Calculated properties

## Pd2SrGe2 (I4/mmm)
DFT-r2SCAN results
total magnetic moment per atom: 0.0 Bohr magnetons per atom

## CaTl2O2 (P-3m1)
DFT-r2SCAN results
electron band mass: 0.82 m0

## (11-20) ordered Mg0.5Cd0.5S surface (R3m), 6.1 Å thick
DFT-PBEsol results
valence band maximum below the vacuum level: 6.1 eV

## stishovite (silicon(IV) oxide) (P4_2/mnm), +2% [100] uniaxial strain
B3LYP results
theoretical bandgap energy: 7.9 eV
measured: unstrained SiO2 (P42/mnm): optical gap 8.75 eV (single crystal, 290 K, optical absorption threshold)

## InCu2La2 (P4/mbm)
DFT-r2SCAN results
calculated density: 7.11 g/cc
atomisation energy per atom: 3.98 eV per atom
DOS at the Fermi level: 0.69 per eV per atom

## TiSr3O5 (C2)
DFT-r2SCAN results
calculated density: 4.95 g/cc
formation energy with respect to competing phases: 22 meV per atom
atomisation energy per atom: 5.94 eV per atom

## Al2In4N3P3 (Cm)
DFT-PBEsol results
remark: doubtful: it includes the strain energy of another functional's geometry
E_form: -0.2 eV per atom

## Be-doped (10^16.87 cm⁻³) GaAs alloyed with 40% GaP and grown at 720 °C with an anion share of 0.4
r2SCAN results
log10 of the p-type carrier density in 1/cm³: 16.85
log10 concentration at the solubility limit (at./cm³): 20.15
dopant chemical potential relative to saturation: -1.14 eV

## ferrous molybdate (I4_1md)
r2SCAN+U results
mean atomic volume: 11 Å³ per atom

## TaV2CN2 (P3m1)
PET-MAD-S 1.6 (machine-learned potential) results
bulk modulus B: 291 GPa

## chalcopyrite CuGaS2 (I-42d)
r2SCAN, of the electrons alone results
index of refraction: 2.725
refractive index anisotropy (Δn): 0.008
measured: refractive index 2.67 (chalcopyrite), size of the birefringence 0.0057 (ne < no)

## ScAgSe2 (P-3m1)
r2SCAN+rVV10 results
calculated density: 6.02 g/cc
formation energy with respect to competing phases: -4 meV per atom
atomisation energy per atom: 4.48 eV per atom
measured: ScAgSe2 (orthorhombic, AgErSe2 type, P212121): density 5.33 g/cm³ (X-ray density)

## Tilden's reagent (Pnma)
HSE06+D3 results
mean atomic volume: 21 Å³ per atom

## V2RbF6 (Fm-3m)
r2SCAN+U results
mean atomic volume: 15 Å³ per atom

## Y2CaH4O2 (Imm2)
DFT-r2SCAN results
calculated density: 3.73 g/cc
atomisation energy per atom: 4.68 eV per atom

## Bi2ScLi3 (I-42d)
r2SCAN+rVV10 results
total magnetic moment per atom: 0.0 Bohr magnetons per atom

## Cu4PtNiCo2 (P4mm), SL with (m, n) = (2, 2)
PET-OMat-S (machine-learned potential) results
mean atomic volume: 12 Å³ per atom

## CaMnCoSi2 (P4/nmm)
DFT-r2SCAN results
calculated density: 4.38 g/cc
formation energy with respect to competing phases: 22 meV per atom
atomisation energy per atom: 4.37 eV per atom
DOS at the Fermi level: 0.37 per eV per atom

## K2PtC2 (P-3m1)
DFT-PBEsol results
lowest zone-centre optic mode frequency (negative when imaginary): 54.40 cm^-1
isotropic average of the lattice thermal conductivity tensor at room temperature: 8.111 W/m·K
lattice thermal conductivity perpendicular to the c axis at room temperature: 2.118 W/m·K
c-axis lattice thermal conductivity at room temperature: 20.10 W/m·K
average κL at room temperature (isotopically pure): 8.205 W/m·K

## Co5S4 (P-43m)
DFT-r2SCAN results
total magnetic moment per atom: 0.8 Bohr magnetons per atom

## sodium lanthanum oxide (I4_1/amd)
DFT-r2SCAN results
modulus of rigidity: 36 GPa
modulus of elasticity: 94 GPa

## GaIn2PAs2 (I-4m2)
DFT-PBE results
E_form: -0.3 eV per atom

## rock-salt strontium monoxide, +0.75% equibiaxial strain in (001)
DFT-PBEsol results
lowest zone-centre optic mode frequency (negative when imaginary): 187.7 cm^-1

## iron(II) diphosphate (P2_1/c)
r2SCAN+U results
calculated density: 3.89 g/cc
formation energy with respect to competing phases: -19 meV per atom